CsCaCuBr4 [P21/m] by HSE06 hybrid DFT => calculated min. direct gap 4.22 eV, calculated E_gap with SO coupling 4.11 eV
C6H9N3O5 [P-1] by r²SCAN+rVV10 => effective mass of electrons 5.00 m_0
anti-CdCl2-type Y2C(10-11) slab, 12.2 Å film by r2SCAN meta-GGA => work function Φ 2.86 eV; vs experiment: Y2C (R-3m): work function = 2.9 eV (polycrystal, photoelectron spectroscopy)
Ca2HoSbO6 [R3] by r2SCAN meta-GGA => density of states effective mass for electrons 0.47 m_0, CB effective density of states at room temperature 8e+18 cm^-3, energy separation to the next conduction band 1.90 eV
Y4Pd2Ag [R-3m] by r2SCAN meta-GGA => n(Y 4d) per atom summed over filled states 2.0, Y 4d-band center vs. EF (occupied states) -1.89 eV, n(Pd 4d) per atom summed over filled states 9.3, Pd 4d-band center vs. EF (occupied states) -3.50 eV, n(Ag 4d) per atom summed over filled states 9.7, Ag 4d-band center vs. EF (occupied states) -5.45 eV
Pt3Ge2 [Cmcm], Re incorporated on the Pt sublattice (10-fold site), 5.56% Re by HSE06 hybrid DFT => D(E) averaged from about 0.4 eV below to about 0.4 eV above EF 0.306 states/eV per atom
Pm-3m KMgF3(100) deposited on I41/a BaWO4(001) by r²SCAN+rVV10 => separation work 0.911 J m-2, shortest interfacial contact distance 2.15 Å, interfacial dipole 0.537 eV
CuAlSe2 [R3m] by vdW-DF-cx => atomic volume 22.4 Å³/atom; vs experiment: CuAlSe2 (I-42d): volume = 21.54 Å³/atom (diffraction)